Computed values

Nb2NiGe in P21/m | DFT (r2SCAN) (remark: metallic, and in good metals electrons carry most of the heat) | bulk over shear modulus: 2.26 | longitudinal sound speed: 6.04 km/s | transverse sound speed: 3.18 km/s | mean sound speed: 3.56 km/s | Debye temperature: 425 K | minimum lattice thermal conductivity: 1.1 W/(m K)
(10-10) NRuV<sub>2</sub> surface in P6<sub>3</sub>/mmc, hexagonal | DFT (r2SCAN) | work function: 4.4 eV
Si–Al–Zr–O–N glass (24.3 at.% Si, 13 at.% Al, 3.2 at.% Zr, 29.1 at.% O and 30.3 at.% N) | r2SCAN+rVV10 (remark: a learned potential made the glass; this method failed its lab check; its conductivities tend to be low) | Allen-Feldman thermal conductivity (100 K): 0.460 W/(m K) | Allen-Feldman thermal conductivity (150 K): 0.719 W/(m K) | Allen-Feldman thermal conductivity (200 K): 0.916 W/(m K) | Allen-Feldman thermal conductivity (250 K): 1.06 W/(m K) | Allen-Feldman thermal conductivity (400 K): 1.32 W/(m K) | Allen-Feldman thermal conductivity (500 K): 1.41 W/(m K)
C3H5N5 in P21/c | r2SCAN+rVV10 | volume: 9 Å³/atom; vs expt.: volume = 9.31 Å³/atom (295 K, diffraction)
Y2RuNiZn in Imm2, +1% biaxial strain in the (001) plane | DFT (r2SCAN) | calculated band gap: 0.0 eV
monoclinic HfO<sub>2</sub>, lanthanum atom occupying a hafnium lattice site complexed with a lithium interstitial defect | hybrid DFT (HSE06) (remark: some electrons of La_Hf–Li_i(-1) may be the host's own) | binding energy (positive if they attract) (La_Hf(-1) + Li_i(0) → La_Hf–Li_i(-1)): 0.20 eV
Sr4Pd4O11 in P1 | DFT (r2SCAN) | energy above hull: 94 meV/atom | cohesive energy: 4.48 eV/atom | density: 6.38 g/cm³
AsC<sub>2</sub>SbTa<sub>4</sub> in P-6m2, hexagonal | DFT (r2SCAN) | interband ε2 (0.5 eV): 57 | interband ε2 (0.75 eV): 34 | interband ε2 (1 eV): 27 | interband ε2 (1.25 eV): 28 | interband ε2 (1.5 eV): 34 | interband ε2 (2 eV): 26
GeIrV<sub>6</sub> in Pm-3, cubic | DFT (r2SCAN) | states at the Fermi level: 0.99 per eV per atom
KLi<sub>2</sub>Np<sub>3</sub>S<sub>8</sub> in R3m, rhombohedral | r2SCAN+rVV10 | hole mass (in the ab plane): 8.7 m_e | hole mass (along c): 12 m_e
RuTa<sub>3</sub> in Pm-3n, cubic, iron atom occupying a ruthenium lattice site, site fraction 1/8 | DFT-PBEsol | substitution energy: 0.8 eV
W(110) [Pm-3n] deposited on TiPtGe(110) [F-43m] | r2SCAN+rVV10 with HSE06 band edges (remark: this method failed a lab check: a barrier's change between two metals on one substrate) | electron barrier: 0.908 eV | hole barrier: 0.597 eV
Li2PbGeS4 in I-42m | DFT (LDA) | calculated smallest direct gap: 2.192 eV
BrNZr in R-3m, rhombohedral, native bromine interstitial | r2SCAN+rVV10 with HSE06 band edges | transition level above valence band (+1/-1): 1.77 eV | transition level below conduction band (+1/-1): 0.59 eV
K2PdP2 in Cmcm, electrons | HSE06 + SOC | highest power factor over relaxation time (300 K): 29 ×10¹⁰ W/(m K² s) | highest power factor over relaxation time (600 K): 53 ×10¹⁰ W/(m K² s) | highest power factor over relaxation time (900 K): 68 ×10¹⁰ W/(m K² s)
Bi2MgO6 in P42/mnm, (110) surface, ending in 3 O over Bi4Mg2O6 | DFT (r2SCAN) | filled surface states above valence top: 0.31 eV | tensile surface stress averaged over directions: 0.4 N/m